When Al8C3N4 (R-3m) is calculated with r2SCAN, the energy above the convex hull is 116 meV per atom, the cohesive energy of the solid is 5.57 eV atom⁻¹, the DOS(EF) is 0.09 per eV per atom, the unrenormalised electronic heat capacity coefficient is 3.3 mJ/(mol K²) and the volumetric mass density is 3.10 g/cc. In the lab, it shows a density of 3.05 g/cm³.
When SrMgCuZn2 (Imm2) is calculated with r2SCAN, the energy above the convex hull is 69 meV per atom, the cohesive energy of the solid is 2.20 eV atom⁻¹, the DOS(EF) is 0.54 per eV per atom, the unrenormalised electronic heat capacity coefficient is 6.35 mJ/(mol K²) and the volumetric mass density is 4.86 g/cc.
When Sc5HfAl3 (No. 193) is calculated with r2SCAN, the energy above the convex hull is 19 meV per atom, the cohesive energy of the solid is 4.49 eV atom⁻¹, the DOS(EF) is 0.88 per eV per atom, the unrenormalised electronic heat capacity coefficient is 18.63 mJ/(mol K²), the volumetric mass density is 4.27 g/cc and the E_form (SOC) is -0.352 eV atom⁻¹.
When HfZr8 (P6/mmm) is calculated with r2SCAN, the energy above the convex hull is 0.0 meV per atom, the cohesive energy of the solid is 5.77 eV atom⁻¹, the DOS(EF) is 0.78 per eV per atom, the unrenormalised electronic heat capacity coefficient is 16.56 mJ/(mol K²), the volumetric mass density is 7.29 g/cc and the E_form (SOC) is -0.010 eV atom⁻¹.
We ran r2SCAN+rVV10 on LaSn2Bi2 (No. 63) and found that its energy above the convex hull is 90 meV per atom, its cohesive energy of the solid is 3.69 eV atom⁻¹, its DOS(EF) is 0.56 per eV per atom, its unrenormalised electronic heat capacity coefficient is 6.60 mJ/(mol K²), its volumetric mass density is 8.94 g/cc and its E_form (SOC) is -0.448 eV atom⁻¹.
When Sc3Ti2TaN6 (No. 12) is calculated with r2SCAN, the energy above the convex hull is 35 meV per atom, the cohesive energy of the solid is 6.81 eV atom⁻¹, the DOS(EF) is 0.33 per eV per atom, the unrenormalised electronic heat capacity coefficient is 9.4 mJ/(mol K²), the volumetric mass density is 6.54 g/cc and the E_form (SOC) is -1.965 eV atom⁻¹.
When Sr4ScTi3O12 (No. 229) is calculated with r2SCAN, the energy above the convex hull is 31 meV per atom, the cohesive energy of the solid is 6.32 eV atom⁻¹, the DOS(EF) is 0.28 per eV per atom, the unrenormalised electronic heat capacity coefficient is 13.4 mJ/(mol K²) and the volumetric mass density is 4.90 g/cc.
When LaAl2Ge2 (No. 164) is calculated with r2SCAN, the energy above the convex hull is 0.0 meV per atom, the cohesive energy of the solid is 4.32 eV atom⁻¹, the DOS(EF) is 0.35 per eV per atom, the unrenormalised electronic heat capacity coefficient is 4.10 mJ/(mol K²) and the volumetric mass density is 4.99 g/cc. Experimentally, it has a Sommerfeld coefficient of 5 mJ/(mol K²) (below about 8 K, from the heat capacity).
We ran r2SCAN on Zn2In2Ga3 (No. 12) and found that its energy above the convex hull is 98 meV per atom, its cohesive energy of the solid is 2.23 eV atom⁻¹, its DOS(EF) is 0.34 per eV per atom, its unrenormalised electronic heat capacity coefficient is 5.67 mJ/(mol K²) and its volumetric mass density is 6.94 g/cc.
We ran r2SCAN on Ti4MnCo3 (No. 123) and found that its energy above the convex hull is 0.0 meV per atom, its cohesive energy of the solid is 4.87 eV atom⁻¹, its DOS(EF) is 0.46 per eV per atom, its unrenormalised electronic heat capacity coefficient is 8.72 mJ/(mol K²) and its volumetric mass density is 6.66 g/cc.
We ran r2SCAN on YMnCoB2 (I-4m2) and found that its energy above the convex hull is 61 meV per atom, its cohesive energy of the solid is 5.32 eV atom⁻¹, its DOS(EF) is 0.35 per eV per atom, its unrenormalised electronic heat capacity coefficient is 4.10 mJ/(mol K²) and its volumetric mass density is 6.14 g/cc.
When Sc6TeSe3 (No. 11) is calculated with r2SCAN, the energy above the convex hull is 89 meV per atom, the cohesive energy of the solid is 4.69 eV atom⁻¹, the DOS(EF) is 0.47 per eV per atom, the unrenormalised electronic heat capacity coefficient is 11.2 mJ/(mol K²), the volumetric mass density is 4.71 g/cc and the E_form (SOC) is -1.288 eV atom⁻¹.
We ran r2SCAN on VRu2Rh5 (Fmm2) and found that its energy above the convex hull is 52 meV per atom, its cohesive energy of the solid is 5.72 eV atom⁻¹, its DOS(EF) is 1.06 per eV per atom, its unrenormalised electronic heat capacity coefficient is 19.92 mJ/(mol K²) and its volumetric mass density is 11.77 g/cc.
We ran r2SCAN on SrCa2Mg2Ga2 (No. 166) and found that its energy above the convex hull is 46 meV per atom, its cohesive energy of the solid is 2.46 eV atom⁻¹, its DOS(EF) is 0.32 per eV per atom, its unrenormalised electronic heat capacity coefficient is 5.25 mJ/(mol K²) and its volumetric mass density is 2.97 g/cc.
When MgNiIn5 (No. 123) is calculated with r2SCAN, the energy above the convex hull is 56 meV per atom, the cohesive energy of the solid is 2.70 eV atom⁻¹, the DOS(EF) is 0.39 per eV per atom, the unrenormalised electronic heat capacity coefficient is 6.51 mJ/(mol K²) and the volumetric mass density is 7.07 g/cc.
We ran r2SCAN on TiVMn2 (No. 123) and found that its energy above the convex hull is 23 meV per atom, its cohesive energy of the solid is 4.11 eV atom⁻¹, its DOS(EF) is 0.79 per eV per atom, its unrenormalised electronic heat capacity coefficient is 7.44 mJ/(mol K²) and its volumetric mass density is 6.53 g/cc.